When Cr2MnSb3 (P63/mcm, No. 193) is calculated with r2SCAN meta-GGA, the shear modulus is 38 GPa and the Young's modulus is 96 GPa.

Experiment gives unstrained GaP0.5As0.5 (alloy, F-43m) a band gap of 2.0 eV (300 K). We ran HSE06 hybrid DFT on CuAu-ordered GaP0.5As0.5 (P-4m2, No. 115) (-1% biaxial strain in the (001) plane) and found that its calculated band gap is 1.78 eV.

We ran HSE06 hybrid DFT on In4Si3O8 (C2) and found that its calculated least direct gap is 1.11 eV.

When α-CuAlCl4 is calculated with r2SCAN+rVV10, the density is 2.75 g/cm³, the energy above competing phases is 7 meV/atom and the cohesive energy is 3.63 eV/atom.

When LiMgTcSi (P4/nmm) is calculated with r2SCAN meta-GGA (remark: the magnetic order is undecided), the largest atomic moment is 0.46 μB, the magnetisation is 0.00 T, the size of the spin polarisation at Fermi level is 0.0 % and the lead of parallel spins over the best other order is -4.6 meV per magnetic atom.

When Be2Ir4GaAl (R-3m, No. 166) (-1.6% biaxial strain in the (0001) plane) is calculated with r2SCAN meta-GGA, the volume is 12.1 Å³ per atom.

We ran r2SCAN+rVV10 on SrSiAsP (I212121) and found that its volume is 23.9 Å³ per atom.

We ran DFT (PBE) on Li2Si2O5 (Ccc2) and found that its calculated least direct gap is 5.30 eV.

We ran r2SCAN meta-GGA on YCuAl (P-62m) and found that its shear modulus is 47 GPa and its Young's modulus is 120 GPa.

When B11 ZrAg (P4/nmm, No. 129) (at 6 GPa) is calculated with r2SCAN meta-GGA, the resistivity times mean free path, ρλ (in the basal plane) is 11.65 10⁻¹⁶ Ω m² and the resistivity times mean free path, ρλ (along c) is 16.00 10⁻¹⁶ Ω m².

When SiO2 (phase not stated) is measured, the band gap is 8.6 eV (bulk). When α-cristobalite SiO2 is calculated with PBE0@PBE, the calculated band gap is 8.09 eV.

We ran r2SCAN+rVV10 on Tl2Au2ThTe4 (I-42d) and found that its density is 9.72 g/cm³ and its cohesive energy is 3.74 eV/atom.